Simulation summary

Task: estimate the HSE06 result for the Si(Al) defect in Cs2LiAl3F12 (R-3m, rhombohedral).
Answer: transition level above valence band (+1/-1) 7.57 eV and transition level below conduction band (+1/-1) 2.05 eV

Q: What does r2SCAN give for MnNi5Cu6 (Immm, orthorhombic) (pressurized to 3 GPa)?
A: The net magnetic moment is 0.49 μB/atom.

Task: estimate the PBEsol result for Y4In3GaSe2 (Pm) (+2.4% uniaxial strain along [010]).
Answer: lowest optical phonon at the zone centre (negative if imaginary) 52.11 cm⁻¹

Task: estimate the r²SCAN+rVV10 with HSE06 band edges result for the tellurium (10-10)/silicon (100) interface.
Answer: valence offset (film less substrate) 0.42 eV and conduction offset (film less substrate) -0.29 eV

Q: What does r²SCAN+U give for MnGe(BO3)2 (R-3, rhombohedral) (300 K)?
A: The lattice thermal conductivity is 13 W/(m K), the isotopically pure lattice thermal conductivity is 13 W/(m K), the lattice thermal conductivity in 100 nm grains is 8.2 W/(m K), the lattice thermal diffusivity is 4.7 mm²/s, the isochoric heat capacity is 2.75 MJ/(m³ K) and the heat capacity weighted anharmonic linewidth percent of frequency is 1.0.

Task: estimate the PBEsol result for Li2Pb2S3 (C2/m).
Answer: volume 22.2 Å³/atom

Q: What does r²SCAN+rVV10 give for Cs2Ce2HfS6 (C2/m)?
A: The volume is 31.5 Å³/atom.

Task: estimate the r²SCAN+D3(BJ)-ATM result for ScGaZnO4 (R3m, rhombohedral) (-0.75% equibiaxial strain in (0001)).
Answer: calculated smallest direct gap 2.917 eV

Q: What does r²SCAN+U give for Ca2AgPuO6 (C2/m, monoclinic)?
A: The energy above hull is 101 meV/atom and the density is 6.05 g/cm³.

Task: estimate the r²SCAN+U shifted to the HSE06 gap result for RbFeCrF6 (C2, monoclinic).
Answer: refractive index at 589 nm (nearly perpendicular to the ab plane) 1.46, refractive index at 589 nm (at 4° from a) 1.47 and refractive index at 589 nm (along b) 1.48

Task: estimate the r²SCAN+rVV10 result for Cr23C6 (Fm-3m, cubic).
Answer: spin moment of Cr 2.17 μB

Q: What does r²SCAN+rVV10 give for Sc2SnSe4 (Fd-3m, cubic)?
A: The formation energy is -1.45 eV/atom.

Q: What does r²SCAN with HSE06's shift give for Sb37Se9Te54 glass (remark: a learned potential made the glass)?
A: The refractive index at 1550 nm is 4.884.

Task: estimate the r2SCAN result for scandium carbodiimide (C2/m, monoclinic).
Answer: bulk over shear modulus 2.17, longitudinal sound speed 8.37 km/s, transverse sound speed 4.47 km/s, mean sound speed 5.00 km/s, Debye temperature 670 K and minimum lattice thermal conductivity 2.0 W/(m K)

Q: What does r2SCAN give for Hg2Pt3S8 (R-3m, rhombohedral)?
A: The density is 7.50 g/cm³, the energy above competing phases is 114 meV/atom and the cohesive energy is 3.47 eV/atom.

Q: What does r²SCAN+rVV10 give for Li2Pb5Cl12 (C2/m, monoclinic)?
A: The calculated band gap is 3.30 eV.

Q: What does r2SCAN give for La2Cu2Ag3 (C2/m, monoclinic)?
A: The permittivity at 633 nm (ε1) is -5.7 and the permittivity at 633 nm (ε2) is 16.

Task: estimate the r2SCAN result for MnVS3 (P-1) (wavelength: 633, thickness: 10).
Answer: mean ε2 of the transitions between bands from 800 to 2500 nm 9.8

Q: What does r2SCAN give for strontium aluminate (C2, monoclinic)?
A: The volume is 13.8 Å³/atom.
Experimentally, SrAl2O4 (P21) has a volume of 13.71 Å³/atom (diffraction).

Q: What does r2SCAN give for a (10-10)-oriented MgCd2Se3 surface (P-3m1, trigonal) (thickness t = 10.3 Å)?
A: The surface energy is 0.77 J/m2.

Q: What does r²SCAN+rVV10 give for La2In2BiSb3 (Pm, monoclinic)?
A: The net magnetic moment is 0.00 μB/atom.

Q: What does r²SCAN shifted to the HSE06 gap with spin–orbit coupling give for NaBiMoO4(SO4) (I-4, tetragonal)?
A: The refractive index at long wavelengths is 2.08, the electronic permittivity is 4.33, the refractive index at 589 nm is 2.15, the birefringence at long wavelengths is 0.013, the birefringence at 589 nm is 0.012 and the Abbe number is 21.

Q: What does r2SCAN give for LaAu4Ga (Cmcm, orthorhombic)?
A: The electrons per atom (filled shells, La 5d) is 2.2, the band centre from the Fermi level (filled shells, La 5d) is -3.12 eV, the electrons per atom (filled shells, La 4f) is 0.2, the band centre from the Fermi level (filled shells, La 4f) is -2.60 eV, the electrons per atom (filled shells, Au 5d) is 9.6 and the band centre from the Fermi level (filled shells, Au 5d) is -4.63 eV.

Task: estimate the r²SCAN+rVV10 shifted to the HSE06 gap result for praseodymium oxyiodide (P4/nmm, tetragonal).
Answer: refractive index at long wavelengths 2.13, electronic permittivity 4.52, refractive index at 589 nm 2.19, birefringence at long wavelengths 0.101, birefringence at 589 nm 0.111 and Abbe number 26